DFT results

[r2SCAN + spin-orbit coupling] RaSiN2 (Cmce, #64): electronic band gap at the r2SCAN+SOC level = 3.26 eV
[r2SCAN + spin-orbit coupling] KNaSeO3 (P-3m1): electronic band gap at the r2SCAN+SOC level = 4.70 eV
[r2SCAN + spin-orbit coupling] LiBi4Nb3O14 (C2/c, #15): electronic band gap at the r2SCAN+SOC level = 3.02 eV; vs measured: band gap = 3.0 eV (UV-visible spectra)
[r2SCAN + spin-orbit coupling] K2Li2TiSe4 (I-42m, #121): electronic band gap at the r2SCAN+SOC level = 2.52 eV
[r2SCAN + spin-orbit coupling] Mg3Si4O10(O2) (Cc): electronic band gap at the r2SCAN+SOC level = 3.81 eV
[r2SCAN + spin-orbit coupling] YTaPd2Sn2 (Pmn21): electronic band gap at the r2SCAN+SOC level = 0.38 eV
[r2SCAN + spin-orbit coupling] CaAg2HgCl6 (R3, #146): electronic band gap at the r2SCAN+SOC level = 1.85 eV
[r2SCAN + spin-orbit coupling] PbBrF (P4/nmm, #129): electronic band gap at the r2SCAN+SOC level = 2.64 eV
[r2SCAN + spin-orbit coupling] CsKS3 (Cmc21, #36): electronic band gap at the r2SCAN+SOC level = 1.72 eV
[r2SCAN + spin-orbit coupling] LiBaLuSe3 (Cmcm, #63): electronic band gap at the r2SCAN+SOC level = 1.70 eV
[r2SCAN + spin-orbit coupling] Li2LaInO4 (I-42m): electronic band gap at the r2SCAN+SOC level = 3.66 eV
[r2SCAN + spin-orbit coupling] sulvanite Cu3NbTe4: electronic band gap at the r2SCAN+SOC level = 1.00 eV